formula  symmetry  system  functional  remark  result  expt.
stannite copper cadmium germanium selenide  I-42m, tetragonal  -  r²SCAN  without LO-TO splitting  maximum zone-center phonon frequency (no LO-TO splitting) 264 cm^-1  Cu2CdGeSe4 (Pmn21): highest zone-centre phonon 277 cm⁻¹ (powder, 295 K, micro-Raman)
Bi2Al4O9  Pbam  Ti substituting for Bi, 1 in 4  PBEsol+SOC  -  total spin magnetic moment of the cell 0.995 μ_B; maximum local spin moment 0.749 μ_B; highest atom-resolved orbital moment m_L in absolute value 0.043 μ_B  -